With r2SCAN meta-GGA, we obtain for tetragonal Ga3Cu3SiTe8 (space group P-4) a r2SCAN Boltzmann-transport lattice thermal conductivity κl along the best-conducting direction at room temperature of 7.06 W/m·K.
Calculations on orthorhombic Mg3Te2Se (space group Cmc21) (temperature: 300) with r2SCAN+rVV10 yield a r2SCAN Boltzmann-transport lattice thermal conductivity κl along the best-conducting direction at room temperature of 8.76 W/m·K, a κL (avg., isotopically pure, 300 K, r2SCAN-BTE) of 7.98 W/m·K, a four-phonon contribution to the total scattering rate of heat-carrying phonons at room temperature (BTE, r2SCAN) of 15.1 %, a Λ50 at room temperature (phonon BTE, r2SCAN) of 103.8 nm, a phononic thermal conductivity κph parallel to the crystallographic a axis at room temperature from the BTE at the r2SCAN level of 6.96 W/m·K and a r2SCAN lattice thermal conductivity κL in the b direction at room temperature from the phonon Boltzmann equation of 7.32 W/m·K.
Calculations on ZnAl2O4 spinel (space group Fd-3m) with r2SCAN meta-GGA yield a r2SCAN Boltzmann-transport lattice thermal conductivity κl along the best-conducting direction at room temperature of 29.18 W/m·K.
With r2SCAN meta-GGA, we obtain for Be2BO2(BO3) (space group Ima2) (temperature: 300) a r2SCAN Boltzmann-transport lattice thermal conductivity κl along the best-conducting direction at room temperature of 28.47 W/m·K, a κL (avg., isotopically pure, 300 K, r2SCAN-BTE) of 19.35 W/m·K, a four-phonon contribution to the total scattering rate of heat-carrying phonons at room temperature (BTE, r2SCAN) of 12.3 %, a Λ50 at room temperature (phonon BTE, r2SCAN) of 28.1 nm, a phononic thermal conductivity κph parallel to the crystallographic a axis at room temperature from the BTE at the r2SCAN level of 9.84 W/m·K and a r2SCAN lattice thermal conductivity κL in the b direction at room temperature from the phonon Boltzmann equation of 18.93 W/m·K.
With r2SCAN meta-GGA, we obtain for corundum-type Ta2Mg4O9 (space group P-3c1) a r2SCAN Boltzmann-transport lattice thermal conductivity κl along the best-conducting direction at room temperature of 8.45 W/m·K.
With r2SCAN+rVV10, we obtain for YAsTe (space group Pnma) a r2SCAN Boltzmann-transport lattice thermal conductivity κl along the best-conducting direction at room temperature of 7.24 W/m·K.
With r2SCAN meta-GGA, we obtain for orthorhombic TbNdS3 (space group Pnma) a r2SCAN Boltzmann-transport lattice thermal conductivity κl along the best-conducting direction at room temperature of 4.08 W/m·K.
Calculations on ZrSn2O6 (space group Pnnm) (temperature: 300) with r2SCAN meta-GGA yield a r2SCAN Boltzmann-transport lattice thermal conductivity κl along the best-conducting direction at room temperature of 37.63 W/m·K, a κL (avg., isotopically pure, 300 K, r2SCAN-BTE) of 27.72 W/m·K, a four-phonon contribution to the total scattering rate of heat-carrying phonons at room temperature (BTE, r2SCAN) of 3.6 %, a Λ50 at room temperature (phonon BTE, r2SCAN) of 69.8 nm, a phononic thermal conductivity κph parallel to the crystallographic a axis at room temperature from the BTE at the r2SCAN level of 19.54 W/m·K and a r2SCAN lattice thermal conductivity κL in the b direction at room temperature from the phonon Boltzmann equation of 23.49 W/m·K.
Calculations on tetragonal InMg2CuS4 (space group I-42m) with r2SCAN+rVV10 yield a r2SCAN Boltzmann-transport lattice thermal conductivity κl along the best-conducting direction at room temperature of 9.37 W/m·K.
Calculations on Ag2Sn2Ge3P6 (space group I-42m) (temperature: 300) with r2SCAN+rVV10 (remark: without scattering by electrons) yield a r2SCAN Boltzmann-transport lattice thermal conductivity κl along the best-conducting direction at room temperature of 1.70 W/m·K, a κL (avg., isotopically pure, 300 K, r2SCAN-BTE) of 1.61 W/m·K, a phononic thermal conductivity κph parallel to the crystallographic a axis at room temperature from the BTE at the r2SCAN level of 1.54 W/m·K, a r2SCAN lattice thermal conductivity κL in the b direction at room temperature from the phonon Boltzmann equation of 1.54 W/m·K and a c-axis phonon thermal conductivity κph at room temperature (Boltzmann transport equation, r²SCAN meta-GGA) of 1.70 W/m·K.
Measurements on LiAlO2 (P41212) find a thermal conductivity of 13.5 W/(m K) (300 K, experimental value quoted from Ortiz et al.). Calculations on tetragonal lithium aluminum oxide (LiAlO2) (space group P-4m2) (temperature: 300, grain: 20) with r2SCAN meta-GGA yield a r2SCAN Boltzmann-transport lattice thermal conductivity κl along the best-conducting direction at room temperature of 105.90 W/m·K, a κL (avg., isotopically pure, 300 K, r2SCAN-BTE) of 82.97 W/m·K, a four-phonon contribution to the total scattering rate of heat-carrying phonons at room temperature (BTE, r2SCAN) of 4.3 %, a Λ50 at room temperature (phonon BTE, r2SCAN) of 57.4 nm, a phononic thermal conductivity κph parallel to the crystallographic a axis at room temperature from the BTE at the r2SCAN level of 105.90 W/m·K and a r2SCAN lattice thermal conductivity κL in the b direction at room temperature from the phonon Boltzmann equation of 105.90 W/m·K.
With r2SCAN+rVV10, we obtain for tetragonal Ga2ZnSiN4 (space group I-42m) (temperature: 300) a r2SCAN Boltzmann-transport lattice thermal conductivity κl along the best-conducting direction at room temperature of 79.16 W/m·K, a κL (avg., isotopically pure, 300 K, r2SCAN-BTE) of 85.52 W/m·K, a four-phonon contribution to the total scattering rate of heat-carrying phonons at room temperature (BTE, r2SCAN) of 3.1 %, a Λ50 at room temperature (phonon BTE, r2SCAN) of 436.5 nm, a phononic thermal conductivity κph parallel to the crystallographic a axis at room temperature from the BTE at the r2SCAN level of 79.16 W/m·K and a r2SCAN lattice thermal conductivity κL in the b direction at room temperature from the phonon Boltzmann equation of 79.16 W/m·K.
Calculations on orthorhombic potassium plumbate (K2PbO3) (space group Cmc21) with r2SCAN meta-GGA yield a r2SCAN Boltzmann-transport lattice thermal conductivity κl along the best-conducting direction at room temperature of 2.59 W/m·K.
Calculations on tetragonal Al2PtTe4 (space group I4/m) (temperature: 300) with r2SCAN+rVV10 yield a r2SCAN Boltzmann-transport lattice thermal conductivity κl along the best-conducting direction at room temperature of 7.11 W/m·K, a κL (avg., isotopically pure, 300 K, r2SCAN-BTE) of 7.12 W/m·K, a four-phonon contribution to the total scattering rate of heat-carrying phonons at room temperature (BTE, r2SCAN) of 5.2 %, a Λ50 at room temperature (phonon BTE, r2SCAN) of 78.7 nm, a phononic thermal conductivity κph parallel to the crystallographic a axis at room temperature from the BTE at the r2SCAN level of 7.11 W/m·K and a r2SCAN lattice thermal conductivity κL in the b direction at room temperature from the phonon Boltzmann equation of 7.11 W/m·K.
With r2SCAN+rVV10, we obtain for orthorhombic Sc2TeSe2 (space group Immm) a r2SCAN Boltzmann-transport lattice thermal conductivity κl along the best-conducting direction at room temperature of 7.60 W/m·K.
Calculations on monoclinic HgMg2BiNa7TeO12 (space group C2) with r2SCAN meta-GGA yield a r2SCAN Boltzmann-transport lattice thermal conductivity κl along the best-conducting direction at room temperature of 2.71 W/m·K.
Calculations on orthorhombic ZnHgTe2 (space group Pna21) with r2SCAN meta-GGA yield a r2SCAN Boltzmann-transport lattice thermal conductivity κl along the best-conducting direction at room temperature of 1.02 W/m·K.
Calculations on Cd2PI (space group I-42d) with r2SCAN meta-GGA yield a r2SCAN Boltzmann-transport lattice thermal conductivity κl along the best-conducting direction at room temperature of 0.75 W/m·K.